DFT results

## cubic TiWIrAl intermetallic (#216)
GGA-PBEsol results
formation energy per atom: -0.35 eV/atom

## tetragonal calcium platinum aluminum silicide CaPtAlSi2 (#107)
r²SCAN results
formation energy per atom: -0.66 eV/atom

## orthorhombic Ta2O3F4 (#63)
r2SCAN+rVV10 results
formation energy per atom: -3.37 eV/atom

## tetragonal beryllium cobalt oxide BeCoO2 (#122)
r2SCAN+U results
formation energy per atom: -2.10 eV/atom

## cubic ZrPdCuBi intermetallic (#216)
r²SCAN results
formation energy per atom: -0.17 eV/atom

## rhombohedral potassium platinum sulfide KPt2S3 (#166)
HSE results
formation energy per atom: -0.83 eV/atom

## KYSiSe4 (P21)
r2SCAN+rVV10 results
formation energy per atom: -1.43 eV/atom

## monoclinic cesium potassium barium fluoride CsKBa2F6 (#11)
r²SCAN results
formation energy per atom: -3.63 eV/atom

## Ni2Ga2S5 (P-3m1)
r2SCAN+rVV10 results
formation energy per atom: -0.69 eV/atom

## cubic AcAu intermetallic (#221)
r²SCAN results
formation energy per atom: -0.84 eV/atom

## InGa2As3 (I-4m2)
PBE+D3(BJ) results
formation energy per atom: -0.25 eV/atom

## cubic actinium gold arsenide Ac3Au3As4 (#220)
r2SCAN+rVV10 results
formation energy per atom: -1.03 eV/atom

## rock-salt lithium chloride
GGA-PBE results
formation energy per atom: -1.85 eV/atom
lab value: formation enthalpy -408.5 kJ/mol (compiled standard enthalpy)

## TaSi2 (Cmcm)
r2SCAN+rVV10 results
formation energy per atom: -0.27 eV/atom
lab value: TaSi2 (P6222): formation enthalpy -116 kJ/mol (298 K)

## Mg2Pd3Zn2Pb (P63/mmc)
r²SCAN results
formation energy per atom: -0.40 eV/atom

## Ba2CoO3 (C2/c)
r2SCAN+U results
formation energy per atom: -2.30 eV/atom